* triclinic BaCl4 (space group #2): r²SCAN+rVV10 volume 28 Å3/atom
* Zn8In (space group I4/mmm): DFT-LDA volume 14 Å3/atom
* tetragonal Mo6AlSi (space group #123): GGA-PBEsol volume 15 Å3/atom
* tetragonal SrPbMo2O8 (space group #82), -1.6% uniaxial strain along [001]: GGA-PBEsol volume 14 Å3/atom
* chalcopyrite magnesium silicon phosphide: DFT-LDA volume 20 Å3/atom [measured: volume = 20.65 Å³/atom (diffraction)]
* NaCuF4 (space group Cmc21): r²SCAN volume 12 Å3/atom
* γ′-AlCo3, +1.5% biaxial strain in the (001) plane: PET-OMat-S (machine-learned potential) volume 11 Å3/atom
* BeZn2Se3 (space group Imm2): GGA-PBEsol volume 20 Å3/atom
* orthorhombic Rb5NbS4Cl2 (space group #38): r²SCAN+rVV10 volume 35 Å3/atom
* cubic HfNb2Mo (space group #216): r²SCAN volume 18 Å3/atom
* orthorhombic K2Ca9Ni6Ru18P24 (space group #35): r²SCAN volume 17 Å3/atom
* tetragonal SrPtMnGe2 (space group #119): DFT-LDA (remark: doubtful) volume 18 Å3/atom
* monoclinic WGa (space group #12): r²SCAN volume 18 Å3/atom
* rhombohedral Th2ScP2ON (space group #160): r²SCAN volume 19 Å3/atom
* tetragonal CdNpMoO6 (space group #102): r²SCAN volume 13 Å3/atom
* trigonal sodium hexafluoroiridate(IV) (space group #162): r²SCAN volume 13 Å3/atom